HSE06+D3 predicts that tetragonal BiOBr [P4/nmm] has a low-frequency dielectric constant of 41.5. r²SCAN predicts that Na2Ca(CO3)2 [R-3] has a low-frequency dielectric constant of 6.9. r2SCAN+rVV10 gives PdAsP [C2] a low-frequency dielectric constant of 22.4. HSE gives Ba(N3)2 [C2/m] a low-frequency dielectric constant of 7.6. When Ba(N3)2 (P21/m) is measured, the static permittivity is 7.7. GGA-PBE gives In2AlGaP3As [Pmm2] (remark: doubtful) a low-frequency dielectric constant of 13.8. GGA-PBEsol predicts that TlPaO4 [P-4m2] has a low-frequency dielectric constant of 55.1. r²SCAN predicts that Na3O(NO2) [Cmm2] has a low-frequency dielectric constant of 9.9. r²SCAN gives PbLuInS4 [Pnma] a low-frequency dielectric constant of 52.8. GGA-PBEsol predicts that Si2COS [Cc] has a low-frequency dielectric constant of 8.8. r2SCAN+rVV10 predicts that BaAl2TeBr6 [P1] has a low-frequency dielectric constant of 5.5. r2SCAN+rVV10 predicts that BiSb3O6 [P1] has a low-frequency dielectric constant of 32.7. r²SCAN gives Cs2TlAlF6 [Fm-3m] a low-frequency dielectric constant of 10.1. r²SCAN gives α-MgSO4 a low-frequency dielectric constant of 6.4. As measured, MgSO4 (phase not stated) has a static permittivity of 8.2 (298 K). GGA-PBE predicts that ordered Sn0.25Si0.75C [P3m1] ((0001) in-plane biaxial strain of +1.5%) has a low-frequency dielectric constant of 11.6. HSE gives SrNb2O6 [P-3] a low-frequency dielectric constant of 18.1. In the lab, SrNb2O6 (P21/c) shows a static permittivity of 28 (polycrystal, 92% dense, 295 K, dielectric spectroscopy). PBE+D3(BJ) predicts that WSeS [Cm] has a low-frequency dielectric constant of 12.6. GGA-PBE predicts that tetragonal PbTiO3 has a low-frequency dielectric constant of 32.9. When PbTiO3 (P4mm) is measured, the static permittivity is 200 (ceramic, approximate). GGA-PBEsol predicts that ordered AlP0.25As0.75 [R3m] ((0001) in-plane biaxial strain of -3%) has a low-frequency dielectric constant of 11.0. r²SCAN gives BiGaO3 [Pm] a low-frequency dielectric constant of 62.9. r²SCAN predicts that YNbO4 [I4_1/amd] has a low-frequency dielectric constant of 12.6. r²SCAN gives Na3LuF6 [R3] a low-frequency dielectric constant of 5.2. GGA-PBEsol predicts that GaY3N4 [P3m1] (remark: doubtful) has a low-frequency dielectric constant of 15.1. r²SCAN predicts that Pb3TiO6 [P4bm] has a low-frequency dielectric constant of 44.4. r2SCAN+rVV10 gives KCuI2 [I4/mcm] a low-frequency dielectric constant of 6.8. r2SCAN+rVV10 predicts that VO2F [Cc] has a low-frequency dielectric constant of 34.6. GGA-PBEsol predicts that fluorite-type MgF2 [Fm-3m] has a low-frequency dielectric constant of 9.9. Experiment gives MgF2 (phase not stated) a static permittivity of 5.5 (radar frequency). r2SCAN+rVV10 predicts that Bi(BF4)F2 [Cm] has a low-frequency dielectric constant of 12.3. r²SCAN gives La2MgO4 [Cmce] a low-frequency dielectric constant of 35.0. GGA-PBE predicts that Ti2N2O [Cmc21] has a low-frequency dielectric constant of 12.0. r²SCAN gives Ca3WO6 [R3] a low-frequency dielectric constant of 15.4. Experiment gives Ca3WO6 (P21/c) a static permittivity of 15.3 (polycrystal, microwave dielectric measurement). r²SCAN predicts that ThVN3 [R3c] has a low-frequency dielectric constant of 117.3. r²SCAN gives Sr2Ti3O8 [C2/m] a low-frequency dielectric constant of 85.9.